monoclinic Sr2ZnRhO6 in P2_1/c / r²SCAN / second-order elastic constant C11: 221 GPa / second-order elastic constant C12: 99.1 GPa / second-order elastic constant C13: 130 GPa / second-order elastic constant C22: 217 GPa / second-order elastic constant C23: 100 GPa / second-order elastic constant C33: 204 GPa
MgZr2O5 in Cmcm / r2SCAN + spin-orbit coupling / spin splitting ΔE_VB: 0.00 meV / valence-band linear Rashba/Dresselhaus spin-splitting coefficient: 0.00 eV Å / conduction-band spin splitting: 0.00 meV / k-linear conduction-band spin-splitting coefficient: 0.00 eV Å
tetragonal TiVMn2 in P4/mmm / r²SCAN / bare conduction-electron plasma energy E_p: 4.75 eV / minimum unscreened plasma energy over polarizations: 4.60 eV / lowest plasmon energy: 9.86 eV / opaque-surface solar absorptance α_sol: 44 % / VLT (10 nm film): 26 % / spectral extent of optical hyperbolicity: 0.00 eV
rhombohedral Sr3Y3ScS8 in R-3m / r²SCAN / bare conduction-electron plasma energy E_p: 3.13 eV / minimum unscreened plasma energy over polarizations: 2.93 eV / lowest plasmon energy: 1.47 eV / transparency window width above the plasmon energy: 2.10 eV / opaque-surface solar absorptance α_sol: 69 % / VLT (10 nm film): 91 %
BaHfF6 in R-3m / r²SCAN / principal component of the electric field gradient at the barium site: 10.2 ×10²¹ V/m² / Ba-site field-gradient asymmetry parameter: 0.00 / Ba quadrupolar coupling constant C_Q (absolute value): 58.5 MHz / highest ν_NQR(Ba): 29.2 MHz / principal component of the electric field gradient at the hafnium site: -14.7 ×10²¹ V/m² / Hf-site field-gradient asymmetry parameter: 0.00
CrV3Se6 in P-1 / r²SCAN / average net Bader charge per Cr atom: 1.23 e / average net Bader charge per V atom: 1.39 e / average net Bader charge per Se atom: -0.90 e
orthorhombic Ba4AlSbO8 in Cmmm / G0W0 with spin-orbit coupling / calculated bandgap: 5.07 eV
ScTeS in Cmcm / PBEsol + spin-orbit coupling / plasma frequency along the a axis: 2.3 eV / plasma frequency along the b axis: 1.4 eV / plasma frequency ω_p along c: 6.3 eV
triclinic ordered Sn0.5Ge0.5Se0.125S0.125Te0.75 in P-1, +2.4% (001) biaxial strain / PBE0 / calculated bandgap: 0.97 eV
monoclinic NaAgCd4Ga2Se8 in Pm / MACE-MPA-0+D3(BJ) (machine-learned potential) / transverse elastic wave velocity in the polycrystal: 1.473 km s⁻¹ / Debye temperature Θ_D from the average sound velocity: 164.4 K
LaNbO4 in I41/a / r²SCAN / heat of formation: -3.44 eV per atom
bixbyite In2O3, V_{O} migration, doubly positive / RPA+ on r2SCAN's orbitals (remark: not checked against measurements) / energy barrier of the second-shortest elementary jump (2.83 Å): 1.21 eV
CaF2(110) [Fm-3m] deposited on InGaN2(100) [Pmc2_1] [wurtzite (11-20)] / r2SCAN+rVV10 / ideal work of separation (W_sep): 0.858 J m-2 / shortest nearest-neighbour distance across the interface: 1.93 Å / interface dipole Δ: -2.51 eV
tetragonal ThFeSi3 in I4mm / r²SCAN / ρ_calc: 7.48 g/cm³ / signed distance to the hull of all other phases (positive above): 0 meV/atom / cohesive energy E_c: 5.44 eV per atom / total DOS at the Fermi energy: 0.37 per eV per atom
rhombohedral ScI3 in R-3, two-dimensional crystal, 1 monolayer / rVV10 / surface EA: 4.27 eV
tetragonal InTe / r²SCAN / calculated widest band gap in the vicinity of the Fermi level: 0.202 eV / calculated energy of the lowest unoccupied state relative to the highest occupied state: 0.202 eV [experiment: band gap 0.22 eV (polycrystal, optical absorption)]
orthorhombic W2C in Pnnm / r²SCAN / PDOS(E_F) of tungsten 5d orbitals per eV per atom of W: 0.63 / PDOS(E_F) of carbon 2p orbitals per eV per atom of C: 0.097
monoclinic Rb2IrH7 in C2/c / r²SCAN / electron effective mass for density of states calculations: 1.0 m_0 / effective conduction band density of states (300 K): 2.7e+19 per cm³ / spacing of the two lowest CBs: 0.38 eV / effective mass of holes: 47 m_0 / m_dh*: 20 m_0 / N_V (300 K): 2.2e+21 per cm³
trigonal BaGeOsO6(11-20) surface in P312, 10.3 Å thick / vdW-DF3-opt1 / calculated bandgap: 0.51 eV
tetragonal B2CS in I-42d, N_{C}, at the allowed chemical potentials that minimize its formation energy / r2SCAN with HSE06 band edges / formation energy with the Fermi level at midgap: 1.82 eV
VC10N2H8F3 in I222 / r2SCAN+rVV10 and HSE06 / frequency of the strongest IR mode: 544 1/cm / IR intensity of the most intense mode: 561 km/mol / total IR intensity: 2898 km/mol / maximum polar LO phonon wavenumber: 3179 1/cm
hexagonal AgCuAl2O4 in P-6m2 / r²SCAN / powder d_eff: 1.40 pm/V / maximum SHG coefficient d for parallel pump and harmonic polarizations: 2.02 pm/V / Miller coefficient: 0.018 pm/V
ZnS(100) [F-43m] deposited on Ba3GeO(010) [Pnma] / r2SCAN+rVV10 / ideal work of separation (W_sep): 1.32 J m-2 / shortest nearest-neighbour distance across the interface: 1.88 Å
ZrTe2/single-layer GeS junction / r2SCAN+rVV10 with HSE06 band edges (remark: this method failed a lab check: a barrier's change between two contacts, against spectra) / n-type barrier height: 1.78 eV / p-type barrier height: 0.623 eV